MgSiAs2 [Pna21, orthorhombic] by HSE → theoretical band-gap energy 2.08 eV [experiment: MgSiAs2 (I-42d): band gap 1.83 eV]
Ca2GaSn [Amm2] by r²SCAN → theoretical band-gap energy 0.00 eV
Pd8BBi2 [C2/m, monoclinic] by r²SCAN → theoretical band-gap energy 0.00 eV
Ta4Ru3Al (110) [P4/mmm, tetragonal], 4.2-Å-thick slab by HSE → theoretical band-gap energy 0.00 eV